Computed values

formula  space group  system  functional  remark  result  experiment
trigonal CaMg2S3  P-3m1  -  r2SCAN  -  bulk modulus 73 GPa  -
CrFe7  Fm-3m  -  r2SCAN  -  states at the Fermi level per eV per atom of its element (Cr 3d) 0.54; states at the Fermi level per eV per atom of its element (Fe 3d) 0.72  -
tetragonal Y4Ru3Pd  P4/mmm  -  r2SCAN  -  elastic constant (C11) 202 GPa; elastic constant (C12) 69.0 GPa; elastic constant (C13) 70.1 GPa; elastic constant (C33) 192 GPa; elastic constant (C44) 37.2 GPa; elastic constant (C66) 39.2 GPa  -
orthorhombic HfV2Ta6C6  Immm  -  r2SCAN  -  formation energy -0.65 eV/atom  -
tetragonal Hf2Ir2Co2GaAl  P-4m2  -  PET-OMat-S (machine-learned potential)  -  shear modulus (Hill average) 59.76 GPa; Young's modulus (Hill average) 162.1 GPa; elastic constant C11 287.0 GPa; elastic constant C12 110.3 GPa; elastic constant C13 165.8 GPa; elastic constant C33 234.1 GPa  -
AgAuZn2  Fm-3m  -  r2SCAN  -  colour CIELAB (L*) 84; colour CIELAB (a*) 23; colour CIELAB (b*) 8; colour CIELAB (C*) 25  -
monoclinic K2YSbTe4  P2/m  -  r2SCAN+rVV10  -  energy above hull 3 meV/atom; cohesive energy 3.51 eV/atom; density 4.73 g/cm³; formation energy with spin-orbit coupling -1.126 eV/atom  -
hexagonal TlBi2  P6/mmm  -  r2SCAN+rVV10  -  mean Bader basin volume (Tl) 28.9 Å³; mean Bader basin volume (Bi) 32.4 Å³  -
orthorhombic Be2PN3  Cmc21  -  HSE06  -  theoretical least direct gap 6.48 eV  -
monoclinic Ag2CO3  -  -  r2SCAN  -  volume 12.5 Å³/atom  volume 12.57 Å³/atom (diffraction)
SnV5(PO4)6  P1  119Sn Mössbauer spectrum  r2SCAN  -  isomer shift against CaSnO3 or SnO2 (Sn) -0.22 mm/s; quadrupole splitting (Sn) -0.16 mm/s; field gradient Vzz (Sn) 1.86 ×10²¹ V/m²; field gradient's asymmetry (Sn) 0.55  -
orthorhombic BaCaGe  Pnma  -  r2SCAN + spin-orbit coupling  The undoped crystal's own electrons and holes change the coefficient by 10 μV/K or more up to 10¹⁹ per cm³ at 600 K and up to 10²⁰ at 900 K, and the second set's often at heavier doping and lower temperature too. Those values, of which some even have their sign reversed, hang on the gap, and on giving electrons and holes the same relaxation time. r2SCAN usually makes a gap too narrow. HSE06 gives these bands a gap of 0.68 eV  undoped Seebeck coefficient with scattering by density of states (300 K) -770 μV/K; undoped Seebeck coefficient with scattering by density of states (600 K) -402 μV/K; undoped Seebeck coefficient with scattering by density of states (900 K) -271 μV/K  -
monoclinic Cu2HfTe3  C2/m  Al_Hf  r2SCAN with HSE06 band edges  -  transition level above valence band (0/-1) 0.02 eV; transition level below conduction band (0/-1) 0.53 eV  -
MgCrO4·11H2O  P-1  -  r2SCAN+rVV10  -  nearest neighbours (O–H) 0.97 Å; nearest neighbours (Cr–O) 1.63 Å; nearest neighbours (Mg–O) 2.03 Å  -
tetragonal PrNdSb  I4/mmm  -  r2SCAN  -  formation energy -1.03 eV/atom  -
monoclinic MgBe2Te3  Cc  -  r2SCAN  -  powder d 8.08 pm/V; largest d with pump and harmonic polarised alike 11.7 pm/V; Miller ratio 0.055 pm/V  -